First-principles data

Calculations on a (0 0 1)-oriented surface of BeCN$_2$ in No. 14 with r²SCAN yield a surface ionization potential (IP) of 5.91 eV.
With r²SCAN, we obtain for AuRh$_2$Mg$_8$ in No. 12 a Re(ε) at 633 nm of -5.9 and an imaginary part of the dielectric function at 633 nm of 16.
Calculations on AgSc$_2$YC in No. 123 with r²SCAN yield an absorption cross section per unit volume of a small sphere in water from 400 to 700 nm of 16 μm²/μm³ and an absorption cross section per unit volume of a small sphere in water from 700 to 1350 nm of 7.0 μm²/μm³.
With HSE06, we obtain for neutral interstitial boron in r-boron nitride (64-atom cell) a computed largest E$_g$ near the Fermi energy of 1.878 eV, a computed electronic gap between occupied and empty levels of 1.878 eV, a total magnetization of the cell of 1 μB and a maximum atom-resolved spin moment of 0.181 μB. Experimentally, undoped BN (3-layer polytype, R3m) has an optical gap of 5.95 eV (8 K, micro-photoluminescence).
With r2SCAN+rVV10, we obtain for TlRbGeI$_4$ in No. 107 an average QTAIM atomic volume of Rb of 31.3 Å³, an average QTAIM atomic volume of Tl of 36.8 Å³, an average QTAIM atomic volume of Ge of 18.1 Å³ and an average QTAIM atomic volume of I of 50.2 Å³.
With r2SCAN + SOC, we obtain for Sc3FePd2 in P4/mmm a spin magnetization of 0.14 T.
Calculations on YLaBaSiO$_3$N$_2$ in No. 69 with PBEsol ΔSCF, scaled to measurement yield an estimated position of the lowest-energy 4f–5d absorption of trivalent cerium of 2.25 eV.
With r2SCAN + SOC, we obtain for RbLiZrS3 in P21/m a valence-band spin splitting of 0.00 meV, a spin-splitting coefficient α$_{VB}$ of 0.00 eV Å, a conduction-band spin splitting Δ$_c$ of 0.00 meV and a spin-splitting coefficient α$_{CB}$ of 0.00 eV Å.
With r2SCAN+rVV10, we obtain for ordered MgTe$_{0.5}$Se$_{0.5}$ in No. 115 a cell volume per atom of 29.5 Å³ per atom.
With r²SCAN, we obtain for NbWMo3 in C2/m a ρλ along the worst axis of 9.65 ×10⁻¹⁶ Ω m².
With SevenNet-0 (machine-learned potential), we obtain for PbCoTi$_2$ in No. 216 (on the lattice of Ti2CoAl) (remark: without LO-TO splitting) a highest Γ-point phonon frequency of 234 cm⁻¹.
Calculations on In$_6$La$_5$Ba in No. 10 with r²SCAN yield a C11 of 82.2 GPa, a C12 of 38.5 GPa, a C13 of 21.4 GPa, a C22 of 48.5 GPa, a C23 of 26.7 GPa and a C33 of 69.6 GPa.
Calculations on CuP$_4$Se$_4$I in No. 64 (at 300 K) with r2SCAN+rVV10 yield a lattice thermal conductivity of 0.88 W/m-K, an isotopically pure lattice thermal conductivity of 0.89 W/m-K, a lattice thermal conductivity including grain-boundary scattering (100 nm grains) of 0.71 W/m-K, a thermal diffusivity α (lattice only) of 0.64 mm²/s, a constant-volume heat capacity of 1.37 MJ/(m³ K) and an anharmonic phonon linewidth as a percentage of phonon frequency (weighted by heat capacity) of 1.6.
Calculations on ordered Ta$_2$Ga$_{0.5}$Al$_{0.5}$ in No. 124 with r²SCAN yield an unscreened plasma frequency of 3.65 eV, a √⟨v_F²⟩ of 4.04 ×10⁵ m/s, a product of electrical resistivity ρ and carrier mean free path λ of 15.3 ×10⁻¹⁶ Ω m², a min. plasma freq. of 3.00 eV, a largest intraband plasma frequency of 4.69 eV and a ρλ along the most favorable axis of 9.82 ×10⁻¹⁶ Ω m².
Calculations on a (0001)-oriented surface of NiAs-type chromium monotelluride in No. 194 (terminated by half a layer of Te over Cr) with r²SCAN yield an on-site magnetic moment μ of the outermost Cr atoms of 3.75 μB.
With r²SCAN, we obtain for FeSi-type RuSi in P213 a cell volume per atom of 13.0 Å³ per atom.
Calculations on Au$_4$Ag$_4$Ca$_3$ in No. 71 with r²SCAN yield a Re(ε) at 633 nm of -12 and an imaginary part of the dielectric function at 633 nm of 13.
Calculations on a strontium-on-zirconium antisite defect in ZrSr$_6$O$_8$ in No. 225 with r2SCAN with HSE06 band edges yield a PL FWHM (300 K, electron capture, initial charge -1) of 0.52 eV.
Calculations on a Ge channel with a Nb$_{0.9}$Hf$_{0.1}$O$_{2.45}$ dielectric with r2SCAN with hybrid band edges (remark: a learned potential made the glass; this method failed its lab check) yield a ΔE$_c$ (Nb$_{0.9}$Hf$_{0.1}$O$_{2.45}$ relative to Ge) of 1.353 eV and a ΔE$_v$ (barrier for holes) of 3.382 eV.
With r2SCAN with HSE06 band edges, we obtain for MgPd/Si(100) (remark: this method failed its lab check) an E$_c$ − E$_F$ at the interface of 0.54 eV and an E$_F$ − E$_v$ at the interface of 0.58 eV.
Calculations on Ni$_3$Co$_2$Fe$_2$ in No. 12 with r2SCAN + SOC yield a spin magnetization of 1.73 T.
With r2SCAN+rVV10, we obtain for IrCs$_2$Cl$_2$F$_4$ in No. 139 a μ$_{0M}$ of 0.059 T.
With r²SCAN, we obtain for InCu$_3$Y$_2$ in No. 69 a nearest-neighbour spacing d(Cu–Cu) of 2.45 Å, a shortest Cu–In bond length of 2.60 Å, a shortest Y–Cu bond length of 3.00 Å and a shortest Y–In bond length of 3.13 Å.
Calculations on yttrium oxycyanamide in No. 194 with r²SCAN yield an average self-force constant of Y of 243 N/m, an average self-force constant of C of 870 N/m, an average self-force constant of O of 194 N/m and an average self-force constant of N of 489 N/m.